DFT results

Ba<sub>2</sub>Pd<sub>4</sub>AuSn<sub>3</sub> (#115), 119Sn Mössbauer spectrum; r2SCAN meta-GGA; average Mössbauer isomer shift (IS) referenced to CaSnO<sub>3</sub> or SnO<sub>2</sub> 1.96 mm/s
Ag3BS3 (C2/c); r2SCAN meta-GGA; electron effective mass 0.39 mₑ
Heusler Co<sub>2</sub>MnSn; DFT-LDA; net magnetic moment μ 1.25 μ_B/atom [measured: saturation moment per atom 1.27 μB (saturation magnetisation)]
Ca<sub>2</sub>Ir<sub>4</sub>ZnSi<sub>3</sub> (#115); HSE06 hybrid DFT; elastic constant C<sub>33</sub> 230.5 GPa; elastic constant C<sub>44</sub> 50.18 GPa; isotropic Poisson ratio (VRH) 0.336; polycrystalline longitudinal sound velocity 4.954 km s⁻¹; v<sub>t</sub> (polycrystal) 2.460 km s⁻¹; Θ<sub>D</sub> (elastic) 320.7 K
SeF4 (P21), at 1 GPa; rVV10; calculated direct band gap 4.470 eV
Rb<sub>3</sub>Ag<sub>2</sub>PbCl<sub>9</sub> (#164); r²SCAN+rVV10; Im ε<sub>inter</sub> at ħω = 3 eV 0.46; Im ε<sub>inter</sub> at ħω = 5 eV 1.4
NbAl (Cm); r2SCAN meta-GGA; average distance from the Nb site to its first coordination shell 2.927 Å
Ca<sub>2</sub>BiSb<sub>2</sub> (#127); r²SCAN+rVV10; electric field gradient (EFG) V<sub>zz</sub> at calcium nuclei 2.05 ×10²¹ V/m²; EFG asymmetry (Ca) 0.39; modulus of the calcium nuclear quadrupole coupling e²Qq/h 2.03 MHz; highest nuclear quadrupole resonance frequency of calcium 0.428 MHz; electric field gradient (EFG) V<sub>zz</sub> at bismuth nuclei -68.0 ×10²¹ V/m²; EFG asymmetry (Bi) 0.00
Li<sub>9</sub>Ba<sub>2</sub>Cu<sub>19</sub> (#164); r²SCAN+rVV10; D<sub>calc</sub> 4.96 g cm⁻³; energy relative to competing phases 27 meV atom⁻¹; crystal binding energy relative to isolated atoms 3.23 eV/atom; Fermi-level density of states 0.38 per eV per atom
TlCuZrF<sub>7</sub> (#63); r2SCAN meta-GGA; hole effective mass along [010] 38 mₑ
SrSi4O9 (C2/m); r2SCAN meta-GGA; D<sub>calc</sub> 2.99 g cm⁻³; energy relative to competing phases 35 meV atom⁻¹; crystal binding energy relative to isolated atoms 6.36 eV/atom
Mg<sub>4</sub>CdTe<sub>5</sub> (#156); Boltzmann equation in r²SCAN; lattice thermal conductivity anisotropy κ<sub>max</sub>/κ<sub>min</sub> at 300 K (r2SCAN) 1.75; lowest directional κ<sub>L</sub> at 300 K (r2SCAN) 4.41 W/(m·K); average frequency-normalised phonon broadening at 300 K at the r2SCAN level 1.1 %; κ<sub>l</sub>,avg (300 K, phonon BTE, r2SCAN) 6.62 W/(m·K)
KSbTeO6 (P312), 121Sb Mössbauer spectrum; r2SCAN meta-GGA; antimony isomer shift referenced to InSb 7.81 mm/s; quadrupole coupling eQV_zz at the Sb site -2.19 mm/s; electric field gradient (EFG) V<sub>zz</sub> at antimony nuclei 5.00 ×10²¹ V/m²; EFG asymmetry (Sb) 0.00
GaB<sub>2</sub>NSb<sub>2</sub> (#156); DFT (PBEsol); elastic constant C<sub>33</sub> 244.3 GPa; elastic constant C<sub>44</sub> 55.69 GPa; isotropic Poisson ratio (VRH) 0.234; polycrystalline longitudinal sound velocity 5.665 km s⁻¹; v<sub>t</sub> (polycrystal) 3.338 km s⁻¹; Θ<sub>D</sub> (elastic) 435.8 K
Pu<sub>5</sub>Ru<sub>2</sub>Pt (#140); r2SCAN meta-GGA; D<sub>calc</sub> 15.18 g cm⁻³; energy relative to competing phases 42 meV atom⁻¹; crystal binding energy relative to isolated atoms 4.72 eV/atom; Fermi-level density of states 1.16 per eV per atom
RaHgF<sub>5</sub> (#71); r2SCAN meta-GGA; density of states at the Fermi level with spin-orbit coupling 0.25 per eV per atom
Sc<sub>6</sub>AsTe<sub>3</sub>S<sub>2</sub> (#12); r2SCAN meta-GGA; density of states at the Fermi level with spin-orbit coupling 0.44 per eV per atom
Li3NbO4 (P2/c), O vacancy, site 4g at 0.26 0.14 0.02, in the growth that favours it most; r²SCAN with HSE06 band edges; E<sub>f</sub>(q = +1, E<sub>F</sub> = E<sub>VBM</sub>) -1.89 eV
Tc<sub>3</sub>NiP<sub>4</sub> (#6); r2SCAN meta-GGA; plasma energy ħω_p 2.29 eV; rms Fermi velocity ⟨v_F²⟩^(1/2) 3.38 ×10⁵ m/s; ρ·λ 34.0 ×10⁻¹⁶ Ω m²; lowest plasma frequency ω<sub>p</sub> 1.52 eV; ω<sub>p</sub>,max 2.67 eV; resistivity × MFP along the best axis 27.1 ×10⁻¹⁶ Ω m²
Rb<sub>3</sub>Tl<sub>2</sub>S<sub>4</sub> (#15); r²SCAN+rVV10; electric field gradient (EFG) V<sub>zz</sub> at thallium nuclei -6.12 ×10²¹ V/m²; EFG asymmetry (Tl) 1
MnRh<sub>6</sub>Zn<sub>5</sub> (#65); r2SCAN meta-GGA; largest local spin moment inside an integration sphere 3.62 μ_B
Sc<sub>4</sub>Rh<sub>2</sub>Ag (#166); r2SCAN meta-GGA; mean atomic volume 19.4 Å^3/atom
La<sub>2</sub>PdGe<sub>3</sub> (#44); r2SCAN meta-GGA; mean Bader effective charge Q<sub>B</sub> of La 1.53 e; mean Bader effective charge Q<sub>B</sub> of Pd -0.92 e; mean Bader effective charge Q<sub>B</sub> of Ge -0.72 e
FeAsO (#14); r2SCAN meta-GGA; electronic density of states at the Fermi level N(E<sub>F</sub>) 0.21 per eV per atom